We ran DFT (LDA) on O on the N site (ON) in Zr₃GaN (Cmcm) (1 out of 6) (remark: doubtful: it includes the strain energy of another functional's geometry) and found that its energy of substitution is -1.46 eV. When MgMn2S4 (P2/m) is calculated with DFT (r2SCAN), the lattice vibrational free energy at 50 K is 40 meV per atom, the lattice vibrational free energy at 100 K is 38 meV per atom, the lattice vibrational free energy at 200 K is 23 meV per atom, the lattice vibrational free energy at 600 K is -119 meV per atom and the lattice vibrational free energy at 1000 K is -332 meV per atom. When RbAgThSe₃ (Cmcm) is calculated with r²SCAN+rVV10, the specific heat capacity at constant volume cV (T = 298 K) is 0.220 J/(g K). When Cs₂Cu₃MnF₁₂ (R-3m) is calculated with r²SCAN+U, the E_above_hull is 0.0 meV per atom and the density ρ is 4.39 g cm⁻³. When Ta2Sn (P63/mmc) (on the lattice of Ta2Al) is calculated with DFT-PBEsol, the electronic density of states near the Fermi level (within about 0.2 eV) is 0.738 states/eV per atom. When Mg₃FeSi₂O₈ (Pmc2₁) is calculated with r²SCAN+U, the nearest-neighbour bond length d(Si–O) is 1.61 Å, the nearest-neighbour bond length d(Mg–O) is 2.05 Å and the nearest-neighbour bond length d(Fe–O) is 2.07 Å. We ran DFT (r2SCAN) on HoTiGe (P4/nmm) and found that its free-carrier plasma energy without interband screening is 2.82 eV, its minimum unscreened plasma energy over polarizations is 1.67 eV, its lowest plasmon excitation energy is 15.82 eV, its solar absorptance of an opaque sample is 52 %, its fraction of daylight transmitted by a 10-nm-thick film is 25 % and its spectral width of the hyperbolic regime is 0.00 eV. When brannerite-type MgV₂O₆ is calculated with hybrid DFT (HSE06), the calculated direct band gap is 4.15 eV. We ran DFT (r2SCAN) on ZnSb₂O₆ (C2/m) (external pressure of 15 GPa) and found that its atomic volume is 11.0 Å³/atom. Experiment gives ZnSb2O6 (P42/mnm) at ambient pressure a volume of 11.19 Å³/atom (diffraction). When Na3TiCl6 (P21/c) is calculated with r²SCAN+U, the net magnetic moment μ is 0.10 μB/atom. When Ba₄Au₂O (P2₁/m) is calculated with hybrid DFT (HSE06), the calculated bandgap is 0.00 eV. When Ge₂₀As₄₅Se₃₅ glass (at.%) is calculated with r²SCAN+rVV10 (remark: a learned potential made the glass; this method failed its lab check; its conductivities tend to be low), the thermal conductivity at 300 K from Allen-Feldman theory is 0.171 W/m·K and the α(300 K) is 0.119 mm²/s. When MnCoP (Pnma) is calculated with DFT (r2SCAN), the manganese site moment is 3.14 Bohr magnetons, the cobalt site moment is 0.08 Bohr magnetons and the phosphorus site moment is -0.07 Bohr magnetons. When Ba₂PtGa₃ (Fmmm) is calculated with DFT (r2SCAN), the interband contribution to ε2 at 3 eV is 5.7 and the interband contribution to ε2 at 5 eV is 5.2. We ran DFT (r2SCAN) on Ca2RuOsO6 (P21/m) and found that its Ca 3d contribution to N(EF) in states per eV per Ca atom is 0.011, its Ru 4d contribution to N(EF) in states per eV per Ru atom is 0.53, its Os 5d contribution to N(EF) in states per eV per Os atom is 0.26 and its O 2p contribution to N(EF) in states per eV per O atom is 0.049. When MnScInS₃ (Cmcm) is calculated with DFT (r2SCAN), the Vzz(Mn) is -7.10 ×10²¹ V/m², the EFG asymmetry parameter η at the Mn site is 0.04, the absolute value of the nuclear quadrupole coupling constant of manganese is 56.7 MHz, the max. NQR freq. (Mn) is 17.0 MHz, the Vzz(Sc) is 2.67 ×10²¹ V/m² and the EFG asymmetry parameter η at the Sc site is 0.20.